r2SCAN meta-GGA run on TaW4SiB2 in I4/mcm, no. 140 finished: ΔHf = -0.36 eV/atom
DFT-LDA run on BAl3P2As2 in P3m1, neutral O interstitial, 32-atom cell, from the pure elements (remark: doubtful: it includes the strain energy of another functional's geometry) finished: formation energy E_f = -3.24 eV
r2SCAN meta-GGA run on BaB2O2F4 in P21/c, no. 14 finished: ΔHf = -3.27 eV/atom
PBE0@PBE run on 4H-SnS2, 2D slab, number of layers: 2 finished: VBM depth below vacuum = 7.64 eV; vs experiment: SnS2 (P-3m1): surface ionisation energy = 6.44 eV (single crystal, 300 K, slight surface contamination, possible band bending, XPS)
a switching path (energies and Berry phases in r²SCAN) run on wurtsalt ZnZrN2 finished: intrinsic ferroelectric switching field Esw = 30.7 MV/cm
DFT (PBE) run on ZnS in F-43m, no. 216, at the lattice parameters of ZnSe finished: reciprocal of the direction-averaged inverse hole effective mass = 0.313 m_e; vs experiment: unstrained ZnS (zincblende, F-43m): hole mass = 0.59 m_e (300 K)
r2SCAN meta-GGA run on Hg6Ge3Se11 in P1, no. 1, treated as non-magnetic finished: density = 6.52 g/cc, cohesive energy = 2.35 eV/atom
r²SCAN+U run on CoVF8 in C2/c, no. 15 finished: volume per atom = 14.8 Å^3/atom
r2SCAN meta-GGA run on KGd2CuS4 in Cmcm finished: site magnetic moment (max.) = 6.95 μB, saturation magnetisation μ_0M_s = 0.00 T, energy by which FM order is favored over the best competing order = -4 meV per magnetic atom
r²SCAN+rVV10 run on RbInGe in P63/mmc, no. 194 finished: volume per atom = 34.0 Å^3/atom
r²SCAN+rVV10 run on RbScI3 in P63/mmc, no. 194 finished: volume per atom = 38.8 Å^3/atom
PBE+D3(BJ) run on Se in P3121, -2.25% biaxial strain in the (0001) plane finished: length of lattice vector a = 3.974 Å, c = 5.197 Å, density = 5.534 g/cc, average nearest-neighbor distance = 2.453 Å, d_min(Se–first shell) = 2.453 Å, longest Se–neighbour distance in the first coordination sphere = 2.453 Å; vs experiment: unstrained Se (hexagonal (metallic), P3121): density = 4.79 g/cm³; unstrained Se (γ, hexagonal, P3121): a = 4.36 Å
r²SCAN+rVV10 run on Li3PO2S2 in P21/c, no. 14 finished: magnetic moment = 0.00 μB/atom
r²SCAN+U run on Fe5V3O12 in C2, no. 5 finished: magnetic moment = 0.05 μB/atom
r²SCAN+rVV10 run on monoclinic As2Te3 finished: volume per atom = 29.3 Å^3/atom; vs experiment: volume = 28.25 Å³/atom (diffraction)
an independent-particle absorption spectrum (r²SCAN, shifted to G0W0's gap) run on KNaB10C2 in I4mm, gap: G0W0, wavelength: 1550, thickness: 500 finished: calculated energy of the absorption threshold above the fundamental gap = 1.82 eV, real refractive index (1550 nm) = 2.36, optical birefringence at 1550 nm = 0.065
DFT (PBE) run on Sn2Ge2SSe3 in Pm, no. 6, 2D slab, 1L (remark: doubtful) finished: VBM depth below vacuum = 4.71 eV
G0W0 from r²SCAN run on spinel Y2CdS4 in Fd-3m finished: min. Eg^dir (G0W0, r2SCAN start) = 2.70 eV, r2SCAN-based G0W0 direct–fundamental gap difference = 0.00 eV
r²SCAN+rVV10 run on LiLuOS in P4/nmm, no. 129 finished: magnetic moment = 0.00 μB/atom
DFT (PBE) run on GaAlNAs in P3m1, (11-20) surface, 7.1 Å film (remark: doubtful: it includes the strain energy of another functional's geometry) finished: surface energy γ = 0.12 J/m2
DFT (PBEsol) run on HfSiS in P4/nmm, no. 129 finished: minimum eigenvalue of the electron-phonon resistivity tensor ρe-ph at room temperature = 11.45 micro-ohm cm, ratio of the largest to the smallest principal resistivity = 5.59, phonon contribution to the electrical resistivity at 77 K (Ziman formula) = 1.49 micro-ohm cm, phonon-limited (1/ρ)(dρ/dT) at room temperature = 0.41 % per K, electron mean free time in the Drude model at room temperature = 31.1 fs, Drude plasma frequency ωp from PBEsol = 3.16 eV
DFT (PBE) run on Y2C in R-3m, at 1.5 GPa finished: density of states N(E) averaged over approximately EF ± 0.2 eV = 0.913 states/eV per atom, average band velocity magnitude at EF = 2.296 10⁵ m/s
r²SCAN+rVV10 run on K7Si3C32F21 in P1, no. 1 finished: density = 2.27 g/cc, formation energy with respect to competing phases = 102 meV per atom, cohesive energy = 6.10 eV/atom
DFT (PBEsol) run on Sc2GaAlN4 in R3m, no. 160 finished: lowest ω_opt(Γ) (< 0 if imaginary) = 116.8 cm⁻¹, ε∞ (isotropic average) = 9.198, n_avg (long-wavelength limit, mean over directions) = 3.033
G0W0 from r²SCAN run on LiNbO3-type ZnTiO3 in R3c, start: r²SCAN finished: min. Eg^dir (G0W0, r2SCAN start) = 4.94 eV, r2SCAN-based G0W0 direct–fundamental gap difference = 0.06 eV; vs experiment: ZnTiO3 (R-3): band gap = 3.1 eV
HSEsol run on TaTe4 in P4/mcc, (110) surface, 13.8 Å film finished: calculated bandgap energy = 0.00 eV; vs experiment: bulk TaTe4 (P4/mcc): band gap = 0 eV (metallic, no gap)
DFT (PBE) run on α-LiAlO2, -0.8% isotropic strain within the (11-20) plane finished: strain-induced change in total energy = 1.120 meV per atom, ⟨σ∥⟩ (tension positive) = -2.756 GPa
HSE06 hybrid DFT run on NaBiO2 in Cc, no. 9 finished: calculated smallest direct band-gap energy Eg,dir = 2.26 eV
r²SCAN+rVV10 run on Cs3TlCl4 in Im-3m, no. 229 finished: volume per atom = 32.4 Å^3/atom
r²SCAN+U fit to orders run on CsCoO2 in I-42d finished: magnon bandwidth W from a fit to the energies of magnetic configurations = 150 meV, Weiss constant from a fit to ordered spin states = -1249 K, spin-wave speed c from a spin model fitted to the energies of magnetic orderings = 51.8 km/s, MFA antiferromagnetic transition temperature T_N by energy-mapping analysis = 1165 K
r²SCAN+U run on CrV7O8 in C2/m, no. 12 finished: volume per atom = 10.1 Å^3/atom
PET-OMAD-S (machine-learned potential) run on D022 TlPd3 (remark: without LO-TO splitting) finished: highest Γ-point phonon frequency = 189 cm⁻¹